{"compound": "Cm2GeMoO8", "space_group": "#82", "method": "DFT-HSE06", "calculated band gap [eV]": 3.7}
{"compound": "KLiAl2Cl8", "space_group": "#148", "method": "r²SCAN+rVV10", "calculated band gap [eV]": 6.2}
{"compound": "Zr4FeGa", "space_group": "#124", "method": "DFT-r2SCAN", "calculated band gap [eV]": 0.0}
{"compound": "Na2TlNpBr6", "space_group": "#146", "method": "DFT-HSE06", "calculated band gap [eV]": 3.8}
{"compound": "Ge0.875Fe0.125Se2", "space_group": "I-42d", "system": "random alloy", "method": "DFT-HSE06", "calculated band gap [eV]": 0.3}
{"compound": "CdInBr3", "space_group": "#62", "method": "DFT-HSE06", "calculated band gap [eV]": 2.7}
{"compound": "Sr4NiFe3O12", "space_group": "#229", "method": "DFT-HSE06", "calculated band gap [eV]": 0.0}
{"compound": "chalcopyrite CuInSe2", "space_group": "I-42d", "method": "r²SCANh", "calculated band gap [eV]": 0.7, "expt.": "band gap 1.04 eV (chalcopyrite, single crystal, 300 K, spectroscopic ellipsometry)"}